We ran DFT-LDA on ZrSe (space group P63mc) and found that its volume per atom is 22.6 Å^3/atom.
Experiment gives unstrained CdTe (F-43m) a volume of 34.01 Å³/atom (diffraction). We ran bond-order (force field) on zinc-blende CdTe (space group F-43m) (-1.6% uniaxial strain along [110]) and found that its volume per atom is 33.9 Å^3/atom.